A Be self-interstitial in wurtzite BeTe was studied in r2SCAN with HSE06 band edges, where its (-1/-2) double acceptor level above the valence band equals 2.70 eV, its (-1/-2) double acceptor level below the conduction band equals 0.21 eV, its (-2/-3) triple acceptor level above the valence band equals 2.91 eV and its (-2/-3) triple acceptor level below the conduction band equals 0.01 eV.
trigonal Nb4In2CN [P-3m1, #164] was studied in r2SCAN, where its principal EFG component V_zz at the In site equals -20.9 ×10²¹ V/m², its EFG asymmetry (In) equals 0.00, its magnitude of C_Q(In) equals 390 MHz, its frequency of the uppermost In NQR line equals 65.0 MHz, its principal EFG component V_zz at the C site equals 0.11 ×10²¹ V/m² and its EFG asymmetry (C) equals 0.00.
CuGaOS [P21/c] was studied in r2SCAN, where its E_above_hull equals 90 meV atom⁻¹, its cohesive energy (E_coh) equals 4.20 eV/atom and its ρ_calc equals 4.49 g/cm^3.
hexagonal Fe2Co19Pd9 [P-62m, #189] (middle pair) was studied in r2SCAN, where its near-Fermi-level density of states (DOS, window half-width ≈ 0.4 eV) equals 0.836 states/eV per atom, its near-E_F spin polarization equals -68.00 %, its total spin magnetic moment of the cell equals 44.17 Bohr magnetons, its highest spin moment of any atom equals 3.229 Bohr magnetons and its pair interaction energy E_int (negative values indicate attraction) equals -0.009 eV.
Within r2SCAN, LaEr3S6 [P21/m] is found to have a principal EFG component V_zz at the La site of -3.79 ×10²¹ V/m², an EFG asymmetry (La) of 0.36, a magnitude of C_Q(La) of 18.9 MHz and a frequency of the uppermost La NQR line of 3.99 MHz.
Within r2SCAN, CaRhGa [P4/nmm] is found to have a bulk modulus K of 59 GPa.
Within r2SCAN, Mg3NbCo8 [P3m1] is found to have a ρ × λ (worst axis) of 13.1 ×10⁻¹⁶ Ω m² and a transport spin polarisation of 9 %.
orthorhombic Al5NP3As [Imm2, #44] was studied in HSE06, where its calculated minimum direct energy gap equals 1.934 eV.
cubic AlMo4Se8 [F-43m, #216] was studied in r2SCAN, where its Al 3p PDOS per atom integrated over occupied states equals 1.7, its Mo 4d PDOS per atom integrated over occupied states equals 5.2, its centroid of the occupied Mo 4d PDOS (E_VBM = 0) equals -2.49 eV, its Se 4p PDOS per atom integrated over occupied states equals 4.4 and its centroid of the occupied Se 4p PDOS (E_VBM = 0) equals -3.40 eV.
orthorhombic Sr3AlP3 [Pnma, #62] (absolute temperature 600 K) was studied in r2SCAN+rVV10, where its lattice thermal conductivity along the a axis within a single 100 nm grain equals 0.74 W m-1 K-1, its κ_L ∥ b (within one 100 nm grain) equals 1.8 W m-1 K-1 and its lattice thermal conductivity κ_L of an individual 100 nm crystallite along the c axis equals 0.84 W m-1 K-1.
Ba3SrY2Sb2O12 [R3] was studied in HSE06, where its electronic contribution to the dielectric constant equals 3.75, its refractive index equals 1.94, its double refraction equals 0.010, its sub-bandgap reflectance equals 0.102 and its electronic polarizability equals 33.7 Å³ per formula unit.
Within r2SCAN, monoclinic Sr2Rh2As2N [C2/m, #12] is found to have a ρ × λ (worst axis) of 33.3 ×10⁻¹⁶ Ω m².
orthorhombic YCo2GaC [Cmcm, #63] was studied in r2SCAN, where its N(E_F) equals 0.53 per eV per atom.
Within r2SCAN, orthorhombic Ca3Ge5 [Cmcm, #63] is found to have a mean net atomic charge of Ca from Bader analysis of 1.36 e and a mean net atomic charge of Ge from Bader analysis of -0.82 e.
Within r2SCAN, the (332) surface plane of tetragonal Fe2B is found to have a γ_surf of 2.8 J/m^2.
Within r2SCAN+rVV10, triclinic AuSnBO4 [P1, #1] (remark: the magnetic order is undecided) is found to have a maximum local moment m_max of 0.17 Bohr magnetons, a saturation magnetic polarisation J_s of 0.00 T, an absolute DOS spin polarization at E_F of 13 % and a lowest energy among non-FM spin configurations, referenced to FM of 0.0 meV per magnetic atom.
Cu3Mn(PO4)4 [Pm] was studied in r2SCAN+U, where its ρ_calc equals 4.07 g/cm^3.
Within r2SCAN, cubic Ti6IrIn [Pm-3, #200] is found to have a magnitude of C_Q(In) of 8.34 MHz and a frequency of the uppermost In NQR line of 1.39 MHz.
C on O's site in MgO2 [Pa-3] was studied in HSE06, where its (+2/+1) double donor level above the valence band equals 0.56 eV and its (+2/+1) double donor level below the conduction band equals 5.79 eV.
orthorhombic As2S3 [Pnma, #62] was studied in rVV10, where its lattice parameter a equals 11.38 Å, its b equals 3.630 Å, its cell length c equals 10.97 Å, its ρ_calc equals 3.606 g/cm^3 and its average distance from each atom to its closest neighbor equals 2.337 Å. In experiments on As2S3 (orpiment, P21/c), the density is 3.49 g/cm³ (from X-ray cell).
Within r2SCAN, monoclinic Sc3PSe2 [C2/c, #15] is found to have a ρ_calc of 4.494 g/cm^3, an average distance from each atom to its closest neighbor of 2.643 Å, a lattice parameter a of 6.683 Å, a b of 11.48 Å, a cell length c of 6.628 Å and a cell angle beta (conventional cell) of 109.8 degrees.
triclinic SiO2 [P1, #1] was studied in r2SCAN, where its cell volume per atom equals 17 Å3/atom. In the lab, it shows a volume of 14.74 Å³/atom (diffraction).
Within r2SCAN, hexagonal Ba3BSbO3 [P63/mmc, #194] is found to have a lowest optical-branch frequency at the BZ center (negative for an imaginary mode) of 46.79 cm^-1, a lattice thermal conductivity (κ_xx + κ_yy + κ_zz)/3 at 300 K of 1.859 W m-1 K-1, a lattice thermal conductivity perpendicular to the c axis at 300 K of 1.926 W m-1 K-1, a c-axis component of the lattice thermal conductivity tensor at 300 K of 1.726 W m-1 K-1 and an average lattice thermal conductivity of the isotopically pure crystal at 300 K of 1.880 W m-1 K-1.
monoclinic NaAlH4 [P21/c, #14] was studied in r2SCAN, where its ρ_calc equals 1.49 g/cm^3 and its cohesive energy (E_coh) equals 2.52 eV/atom. When NaAlH4 (phase not stated) is measured, the density is 1.28 g/cm³ (experimental density, tetragonal).
monoclinic AgInSn [C2/m, #12] was studied in PBEsol, where its near-Fermi-level density of states (DOS, window half-width ≈ 0.2 eV) equals 0.448 states/eV per atom.
AgInSe2 [P3m1] was studied in r2SCAN+rVV10, where its total solar absorptance of an opaque surface equals 77 %, its visible light transmittance of a 10 nm film equals 69 %, its hyperbolic bandwidth equals 0.03 eV and its mean imaginary part of the interband dielectric function from 800 to 2500 nm equals 1.8.
orthorhombic CuMoO4 [Pnma, #62] was studied in r2SCAN+U+rVV10, where its maximum local moment m_max equals 0.72 Bohr magnetons, its saturation magnetic polarisation J_s equals 0.00 T and its lowest energy among non-FM spin configurations, referenced to FM equals -15 meV per magnetic atom.
Within HSE06 + SOC, electron carriers in hexagonal CrN2 [P-6m2, #187] is found to have an absolute Seebeck coefficient S(T = 600 K) at doping level N = 1e+18 cm⁻³ of -317 μV/K, an absolute Seebeck coefficient S(T = 600 K) at doping level N = 1e+19 cm⁻³ of -401 μV/K, an absolute Seebeck coefficient S(T = 600 K) at doping level N = 1e+20 cm⁻³ of -218 μV/K and an absolute Seebeck coefficient S(T = 600 K) at doping level N = 1e+21 cm⁻³ of -84 μV/K.
rhombohedral CaMg2TeO6 [R3, #146] was studied in r2SCAN, where its conduction-band effective mass equals 0.53 mₑ.
Within PBEsol, rhombohedral Pb2Si3C2Ge3 [R3m, #160] is found to have a calculated band gap E_g of 0.0 eV.
tetragonal BaCe2ZnS5 [I4/mcm, #140] was studied in r2SCAN, where its modulus of rigidity (G) equals 35.9 GPa, its modulus of elasticity in tension equals 90.3 GPa, its Poisson's ratio ν equals 0.26, its ρ_calc equals 4.98 g/cm^3, its bulk modulus −V(∂P/∂V) equals 62.2 GPa and its A_U equals 0.05.
Within r2SCAN, monoclinic Ca8MgAu2 [C2/m, #12] is found to have a ρ × λ (worst axis) of 32.2 ×10⁻¹⁶ Ω m².